Computed values

* ScTiB4 (Pmmm, No. 47), (111) face: r²SCAN work function 4.08 eV
* SrBa2NSb (P4/mmm): r²SCAN bulk modulus 43 GPa
* LaNiCuSi (P-6m2), on the lattice of SrNiCuSi: r²SCAN computed band gap 0.00 eV
* LiDySe2 (R-3m, No. 166), (0001) face: r2SCAN+rVV10 (remark: may be polar) surface energy 1.16 J/m2
* NH4LiBeF4 (Pna21), electrons: r2SCAN + spin-orbit coupling highest power factor over relaxation time (300 K) 3.4 ×10¹⁰ W/(m K² s), highest power factor over relaxation time (600 K) 9.4 ×10¹⁰ W/(m K² s), highest power factor over relaxation time (900 K) 18 ×10¹⁰ W/(m K² s)
* Ca2AgGa7 (P4mm, No. 99): r²SCAN interband ε2 (3 eV) 20, interband ε2 (5 eV) 5.4
* Sr3Zn2 (Immm, No. 71): r²SCAN states at the Fermi level 0.93 per eV per atom
* GaZrMoO6 (P42nm): r2SCAN+U bulk over shear modulus 2.23, longitudinal sound speed 7.88 km/s, transverse sound speed 4.17 km/s, mean sound speed 4.66 km/s, Debye temperature 618 K, minimum lattice thermal conductivity 1.8 W/(m K)
* Sc2BiO2 (I4/mmm, No. 139), As incorporated on the Bi sublattice (As_Bi), 1-in-5 replacement: OFR2 density of states within about 0.4 eV of the Fermi level 0.138 states/eV per atom
* Co3Ge2 (P-6m2): r²SCAN nearest neighbours (Co–Ge) 2.26 Å, nearest neighbours (Co–Co) 2.32 Å
* C9H7BrO2 (P1, No. 1): r2SCAN+rVV10 electrons per atom (filled shells, C 2p) 2.7, band centre from the valence band top (filled shells, C 2p) -5.13 eV, electrons per atom (filled shells, H 1s) 0.7, band centre from the valence band top (filled shells, H 1s) -5.58 eV, electrons per atom (filled shells, O 2p) 4.6, band centre from the valence band top (filled shells, O 2p) -3.65 eV
* Nb2CuIn (P4/mmm): r²SCAN wavelength (dip in reflectance) 580 nm, reflectance (dip in reflectance) 48 %
* Mn2FeRh (I-4m2, No. 119): r²SCAN states at the Fermi level 0.46 per eV per atom
* KCdPaCl6 (P-31c, No. 163): r2SCAN+rVV10 electrons per atom (filled shells, K 3p) 6.0, band centre from the valence band top (filled shells, K 3p) -14.49 eV, electrons per atom (filled shells, Cd 4d) 10, band centre from the valence band top (filled shells, Cd 4d) -9.14 eV, electrons per atom (filled shells, Pa 6d) 2.0, electrons per atom (filled shells, Pa 5f) 1.9
* NiTeF2 (R-3m, No. 166): r2SCAN+U+rVV10 nearest neighbours (Ni–F) 2.03 Å, nearest neighbours (Te–Te) 3.10 Å
* PZT 50/50 (R3m, No. 160), interstitial Ni (Ni_i): r2SCAN with HSE06 band edges (remark: further charges may be stable) zero phonon line (hole capture at charge +1) 2.15 eV, relaxation energy (hole capture at charge +1) 1.03 eV, mean phonon energy (hole capture at charge +1) 55 meV, lower bound on the Huang Rhys factor (hole capture at charge +1) 18.9, classical barrier to nonradiative capture (hole capture at charge +1) 0.30 eV, emission peak if radiative (hole capture at charge +1) 1.12 eV
* Ba3Ga3Si2SbO14 (P321, No. 150): GGA-PBEsol volume 14.0 Å³/atom
* Bi2ScInO6 (R3, No. 146): r²SCAN bulk modulus 87 GPa
* TiCo4Ge3 (I4/mmm, No. 139), +2.4% (001) biaxial strain: GGA-PBEsol magnetic moment 0.33 μB/atom
* post-perovskite Fe2O3 (Cmcm), -2.4% biaxial strain in the (010) plane: rigid-ion Morse (force field) volume 8.7 Å³/atom [lab value: unstrained Fe2O3 (R-3c): volume 10.09 Å³/atom (diffraction)]
* La3CoC4 (C2/m, No. 12): r²SCAN resistivity times mean free path along worst axis 83.8 ×10⁻¹⁶ Ω m²
* fcc nickel (110) deposited on tetragonal Mo5Ge3 (110): r2SCAN+rVV10 work of separation 4.74 J/m², shortest distance across 2.24 Å, contact potential -0.201 eV
* LaPtGe (P-6m2, No. 187): r²SCAN unscreened plasma energy of free electrons 4.02 eV, least unscreened plasma energy over polarisations 2.99 eV, lowest plasmon 13.23 eV, plasmonic quality −ε1/ε2 at 633 nm 0.58, sunlight absorbed by an opaque piece 47 %, daylight through a 10 nm film 52 %
* PtAl3 (P21/m, No. 11): r²SCAN width of hyperbolic range 0.00 eV, mean interband ε2 from 800 to 2500 nm 31
* CaAlAsO (P63mc, No. 186), evaluated at temperature T = 600 K: r²SCAN cubic forces at classical thermal displacements percent of harmonic 25, four phonon percent of heat carrying phonons scattering 14, tunnelling percent of conductivity 4
* Mg4ZnSe5 (Cmc21, No. 36), (110) face: r²SCAN surface energy 0.47 J/m2
* SrY3Fe (Pm-3m, No. 221): r²SCAN interband ε2 (3 eV) 9.4, interband ε2 (5 eV) 3.8
* BaLa2Ti3O10 (Cmcm, No. 63): r²SCAN mean longitudinal polar phonon 69 meV
* MnRuBe4 (F-43m): r²SCAN magnetisation 0.63 T, spin polarisation at Fermi level 72 %
* C5H2N2O6U (C2/c): r2SCAN+rVV10 electron effective mass 12.00 m_e
* β-manganese dioxide: r2SCAN+U bulk over shear modulus 2.12, longitudinal sound speed 8.84 km/s, transverse sound speed 4.76 km/s, mean sound speed 5.31 km/s, Debye temperature 753 K, minimum lattice thermal conductivity 2.3 W/(m K)
* rhombohedral zinc metatitanate (10-14)/rhombohedral LaSb5O12 (10-14) stack: r2SCAN+rVV10 with HSE06 band edges valence offset (film less substrate) -0.11 eV, conduction offset (film less substrate) -0.05 eV